DFT results

At the vdW-DF2 level, MnCoZn4 in #123 (-3% strain along the [100] axis, no transverse cell relaxation) shows a net spin moment of 0.40 μB/atom. According to r2SCAN, Ag3GeCl2F6 in #12 has a net spin moment of 0.08 μB/atom. According to r2SCAN, AgPdNbO4 in #74 has a net spin moment of 0.00 μB/atom. At the r2SCAN level, MnRuAs in #62 shows a net spin moment of 0.00 μB/atom. When MnRuAs (P-62m) is measured, the net moment is 1.32 μB/atom (from the saturation magnetisation). At the BEEF-vdW level, Fe5Pb in #164 (lattice fixed to that of Fe5Ge) shows a net spin moment of 1.85 μB/atom. According to r²SCAN+U, strontium cobalt tungstate in #2 has a net spin moment of 0.00 μB/atom. According to HSE06, Mn2CoSn in F-43m (remark: doubtful: the run may have ended in a false, metastable or unconverged electronic or spin state) has a net spin moment of 2.26 μB/atom. In experiments on it, the saturation moment per atom is 0.745 μB (polycrystal, 5 K, SQUID). According to HSE06, Y2Te5 in #63 has a net spin moment of 0.00 μB/atom. According to LDA, NbNiPt in #28 has a net spin moment of 0.00 μB/atom. At the r2SCAN level, MnCuAu in I4mm shows a net spin moment of 1.36 μB/atom. At the r²SCAN+rVV10 level, Ta10Sb5As2Te in #6 shows a net spin moment of 0.00 μB/atom. According to r²SCAN+rVV10, YAlTe3 in #36 has a net spin moment of 0.00 μB/atom. According to PBEsol, Mn4Pd3Ni in #123 has a net spin moment of 2.18 μB/atom. According to r2SCAN, Hf2TiZn in #123 has a net spin moment of 0.00 μB/atom. According to rVV10, a free-standing 2D crystal of chromium thiochloride in #59 (N = 2 layers) has a net spin moment of 1.00 μB/atom. According to r²SCAN+rVV10, USnF6 in P2/c has a net spin moment of 0.25 μB/atom. According to r2SCAN, Ca5Zn3 in #140 has a net spin moment of 0.05 μB/atom. At the r²SCAN+U level, CsV3O(PO4)(P2O7)2 in #8 shows a net spin moment of 0.11 μB/atom. According to r2SCAN, Lu5In3 in #193 has a net spin moment of 0.00 μB/atom. At the r2SCAN level, Tl3PbNi4O14 in #166 (remark: the magnetic order is undecided) shows a net spin moment of 0.05 μB/atom. According to r2SCAN, NbCrGe in #189 has a net spin moment of 0.79 μB/atom. According to HSE06, Na2ScTiS4 in #10 has a net spin moment of 0.12 μB/atom. At the r²SCAN+U level, Ca2PuO5 in C2/c shows a net spin moment of 0.00 μB/atom. At the r²SCAN+rVV10 level, Li4Cd2Sn2SeS7 in #1 shows a net spin moment of 0.00 μB/atom.